formula, symmetry, system, functional, remark, result, observed
ordered GaSb₀.₅P₀.₅, "I-42d, no. 122", temperature: 300 K, DFT (r2SCAN), -, lattice thermal conductivity within one 100 nm grain (a) 9.2 W/(m K); lattice thermal conductivity within one 100 nm grain (b) 9.2 W/(m K); lattice thermal conductivity within one 100 nm grain (c) 7.4 W/(m K), -
LaNiCoSn2, P4/nmm, -, DFT-PBEsol, -, density of states within about 0.2 eV of the Fermi level 0.696 states/eV per atom; spin polarisation near the Fermi level 10.99 %; largest spin moment on one atom 0.596 μB, -
HfTi2NiIr2Al3, Amm2, -, DFT (r2SCAN), -, nearest neighbours (Ni–Al) 2.40 Å; nearest neighbours (Ir–Al) 2.61 Å; nearest neighbours (Ti–Ir) 2.66 Å; nearest neighbours (Hf–Ir) 2.74 Å, -
GeSiCSn, "I2₁2₁2₁, no. 24", under uniaxial strain of +2% in the [010] direction, hybrid DFT (HSE06), -, mean electron mass 0.37 m_e, -
Hg5ZnSeSTe4, P3m1, 1 + 1 superlattice, vdW-DF3-opt2, -, calculated band gap 0.00 eV, -
Sr(SCN)₂, "C2/c, no. 15", -, DFT (r2SCAN), -, rms displacement along one axis at 0 K (Sr) 0.047 Å; rms displacement along one axis at 0 K (C) 0.067 Å; rms displacement along one axis at 0 K (N) 0.074 Å; rms displacement along one axis at 0 K (S) 0.069 Å, -
MgGeZn2O4, Pmm2, -, r2SCAN+rVV10, doubtful, hole mass (harmonic mean over directions) 2.008 m_e, -
Na2Cu2(P2O7)F2, C2/c, -, DFT (r2SCAN), -, energy above hull 0.0 meV/atom; cohesive energy 4.69 eV/atom; density 3.68 g/cm³, -
α-Ta₂C, "P-3m1, no. 164", "(11-20) biaxial strain, ε = -0.8%", MACE-MPA-0 (machine-learned potential), -, "energy relative to the unstrained cell 3.227 meV/atom; mean in-plane stress, positive in tension -4.752 GPa", -
ordered ZnSe₀.₂₅S₀.₇₅, "P-43m, no. 215", -, DFT (r2SCAN), -, electron Frohlich coupling 0.504; electron polaron binding 20 meV; electron polaron mass 0.20 m_e; hole Frohlich coupling 1.00; hole polaron binding 40 meV; hole polaron mass 0.94 m_e, -
Ga₄Al₂As₃Sb₃, "P3m1, no. 156", "(0001) biaxial strain, ε = +3%", DFT-PBEsol, -, "energy relative to the unstrained cell 16.99 meV/atom; mean in-plane stress, positive in tension 3.384 GPa", -
amorphous La₁₁Nb₉.₆Zr₉.₆Bi₄.₁O₆₅.₈, -, -, r2SCAN+rVV10, a learned potential made the glass, harmonic heat capacity (100 K) 0.171 J/(g K); harmonic heat capacity (150 K) 0.248 J/(g K); harmonic heat capacity (200 K) 0.306 J/(g K); harmonic heat capacity (250 K) 0.347 J/(g K); harmonic heat capacity (300 K) 0.377 J/(g K); harmonic heat capacity (400 K) 0.414 J/(g K), -
amorphous Si₂N₂O, -, "Na interstitial defect (Naᵢ), ⟨…⟩ over sites", hybrid DFT (HSE06), this method failed its lab check in oxides; a learned potential made the glass; the carrier often lies away from the defect, transition level above valence band (+1/0) 3.56 eV; transition level below conduction band (+1/0) 1.12 eV, -
ZrNiZn₂, "Pmmn, no. 59", -, DFT (r2SCAN), -, states at the Fermi level 0.57 per eV per atom, -
Na₂CaHgF₆, "R3, no. 146", -, hybrid DFT (HSE06), -, calculated band gap 5.13 eV, -
CaSn₂P₂, "R-3m, no. 166", -, r2SCAN+rVV10, -, field gradient Vzz (Ca) 0.36 ×10²¹ V/m²; field gradient's asymmetry (Ca) 0.00; quadrupole coupling size (Ca) 0.354 MHz; highest NQR line (Ca) 0.076 MHz; field gradient Vzz (Sn) -7.60 ×10²¹ V/m²; field gradient's asymmetry (Sn) 0.00, -
Rb₃AsSe₄, "I-43m, no. 217", -, vdW-DF2, -, energy of formation -0.94 eV/atom, -
HfSnS₃, "P2₁/m, no. 11", -, r2SCAN+rVV10, -, mean electron mass 0.82 m_e, -
Ba2LaRuO6, P-1, "As substituting for O (site 3 of 3), 1 in 18", DFT (r2SCAN), not the ground state, net spin moment of the cell 8 μB; largest spin moment on one atom 1.668 μB, -
K₅NCl₂, "R-3m, no. 166", -, DFT-PBEsol, -, lowest optical phonon at the zone centre (negative if imaginary) 59.51 cm⁻¹, -
TiPd, "P4/nmm, no. 129", -, DFT-PBEsol, -, phonon-limited resistivity at 300 K 21.9 μΩ cm, -
BaMg₂Si₂O₇ (001) surface, "C2/c, no. 15", "top layer MgO, then O", DFT (r2SCAN), -, calculated gap at face 4.26 eV, -
Sc₆OsBi₂, "P-62m, no. 189", -, DFT (r2SCAN), -, resistivity at 300 K of a square wire 8 nm wide in r2SCAN 250.4 μΩ cm, -
AgSnCl6, C2/m, -, hybrid DFT (HSE06), -, sizes of the largest moments within atomic spheres (Ag) 0.41 μB; sizes of the largest moments within atomic spheres (Cl) 0.12 μB, -
Hf3InCN, P-3m1, -, DFT (r2SCAN), -, mean Bader charge (Hf) 1.71 e; mean Bader charge (In) -0.94 e; mean Bader charge (C) -2.19 e; mean Bader charge (N) -2.02 e, -
TiFeCo₆, "P4/mmm, no. 123", -, DFT (r2SCAN), -, unscreened plasma energy of free electrons 4.45 eV; least unscreened plasma energy over polarisations 4.29 eV; lowest plasmon 12.31 eV; plasmonic quality −ε1/ε2 at 633 nm 0.11; sunlight absorbed by an opaque piece 35 %; daylight through a 10 nm film 15 %, -
Ag₃HfS₄, "P-43m, no. 215", -, r2SCAN+rVV10, -, absorption of a small sphere in water (400 to 700 nm) 2.4 μm²/μm³; absorption of a small sphere in water (700 to 1350 nm) 4.5 μm²/μm³, -
PtCd, P4/nmm, -, hybrid DFT (HSE06), doubtful: it includes the strain energy of another functional's geometry, energy of formation -0.22 eV/atom, -
orthorhombic ErFeO₃, -, -, revPBE, -, volume 11.5 Å³/atom, volume = 11.15 Å³/atom (diffraction)
CuInSeS, "R3m, no. 160", -, DFT (r2SCAN), -, interband ε2 (3 eV) 4.4; interband ε2 (5 eV) 8.9, -
DyMoB₄, "Pbam, no. 55", positive charge carriers (holes), hybrid DFT (HSE06), -, highest power factor over relaxation time (300 K) 18 ×10¹⁰ W/(m K² s); highest power factor over relaxation time (600 K) 31 ×10¹⁰ W/(m K² s); highest power factor over relaxation time (900 K) 42 ×10¹⁰ W/(m K² s), -
La₄Au₃O₄Cl, "Amm2, no. 38", -, hybrid DFT (HSE06), -, calculated band gap 1.47 eV, -